Formula; Space group; Case; Method; Remark; Result; experiment
orthorhombic LaCu₁₀In; Pmmm, no. 47; -; r2SCAN meta-GGA; -; "mean Bader basin volume (La) 20.6 Å³; mean Bader basin volume (Cu) 13.6 Å³; mean Bader basin volume (In) 19.4 Å³"; -
cubic Li₂ZnSn; Fm3̄m, no. 225; -; r2SCAN meta-GGA; -; theoretical band gap 0.0 eV; -
orthorhombic NbCu₂CoAl₂; Pmma, no. 51; -1% uniaxial strain along [010]; DFT-LDA; -; "density of states within about 0.4 eV of the Fermi level 0.538 states/eV per atom; energy relative to the unstrained cell 0.300 meV/atom; uniaxial stress, positive in tension -0.843 GPa"; -
monoclinic Se₂S; C2, no. 5; -; r2SCAN+rVV10; -; "hole mass (at 15° from c) 0.32 m_e; hole mass (at 15° from the normal to the bc plane) 0.73 m_e; hole mass (along b) 0.95 m_e"; -
monoclinic Bi₂CdS₄; C2/m, no. 12; -; MS2; -; "lattice constant a 13.088 Å; lattice constant b 3.972 Å; lattice constant c 14.742 Å; cell angle β 115.95 degrees"; a = 13.12, b = 3.986, c = 14.623 Å (single crystal, 296.2 K, single-crystal X-ray diffraction, on the paper's own axes)
CdSnSbP; Cc; -; r2SCAN with spin–orbit coupling; The undoped crystal's own electrons and holes change the coefficient by 10 μV/K or more up to 10¹⁸ per cm³ at 600 K and up to 10¹⁹ at 900 K, and the second set's often at heavier doping and lower temperature too. Those values, of which some even have their sign reversed, hang on the gap, and on giving electrons and holes the same relaxation time. r2SCAN usually makes a gap too narrow. HSE06 gives these bands a gap of 0.56 eV; "undoped conductivity over relaxation time (third, 300 K) 0.0042 ×10¹⁸ per Ω m s; undoped conductivity over relaxation time (third, 600 K) 0.14 ×10¹⁸ per Ω m s; undoped conductivity over relaxation time (third, 900 K) 0.56 ×10¹⁸ per Ω m s"; -
tetragonal LaCo₂SiP; I4mm, no. 107; -; r2SCAN meta-GGA; -; "quadrupole coupling size (Co) 28.2 MHz; highest NQR line (Co) 6.04 MHz; field gradient Vzz (Si) 4.61 ×10²¹ V/m²; field gradient's asymmetry (Si) 0.00; field gradient Vzz (P) 5.07 ×10²¹ V/m²; field gradient's asymmetry (P) 0.00"; -
amorphous Si54N46 at 2.385 g/cm³; -; -; r2SCAN with HSE06's shift; "a learned potential made the glass; this method failed a lab check: refractive index"; refractive index at 633 nm 2.641; -